First-principles data

## tetragonal Sr<sub>4</sub>Te<sub>5</sub>Y [No. 87], neutral vacancy on the tellurium sublattice (next to 4 Sr and 2 Y), 30-atom cell
WC results
density of states within about 0.4 eV of the Fermi energy: 0.394 states/eV per atom

## hexagonal Al<sub>2</sub>Ni<sub>4</sub>ScZr [No. 187], gallium-on-aluminum substitution, 25% Ga
r²SCAN results
remark: doubtful: differences from other cells or methods may come from unequal k-meshes, smearings or other settings
density of states within about 0.4 eV of the Fermi energy: 0.616 states/eV per atom

## orthorhombic AuCu<sub>2</sub>Pd<sub>6</sub>Sn<sub>3</sub> [No. 47]
HSE06 results
density of states within about 0.4 eV of the Fermi energy: 0.353 states/eV per atom

## orthorhombic AuV<sub>5</sub> [No. 65], palladium-on-gold substitution, 1 in 4
r²SCAN results
density of states within about 0.4 eV of the Fermi energy: 0.963 states/eV per atom

## La3Pt2In3 [P-62m], neutral La vacancy, 24-atom cell
HISS results
density of states within about 0.4 eV of the Fermi energy: 0.551 states/eV per atom

## SrAu2AgZn2 [C2/m]
HSE06 results
density of states within about 0.4 eV of the Fermi energy: 0.311 states/eV per atom

## Co [P4132], -4.5% biaxial strain in the (110) plane
r²SCAN results
density of states within about 0.4 eV of the Fermi energy: 0.879 states/eV per atom
DOS spin polarization near E<sub>F</sub>: -71.21 %
largest local spin magnetic moment μ<sub>spin</sub>: 1.955 Bohr magnetons
strain energy: 52.42 meV atom⁻¹
half-trace of the in-plane stress tensor (compression negative): -17.22 GPa
measured: unstrained Co (P63/mmc): ordered moment 1.71 μB (powder, for Co)

## tetragonal BaGa<sub>4</sub>Pd<sub>3</sub> [No. 123], gold-on-palladium substitution (8-fold site), 8.33% Au
PBEsol results
density of states within about 0.4 eV of the Fermi energy: 0.460 states/eV per atom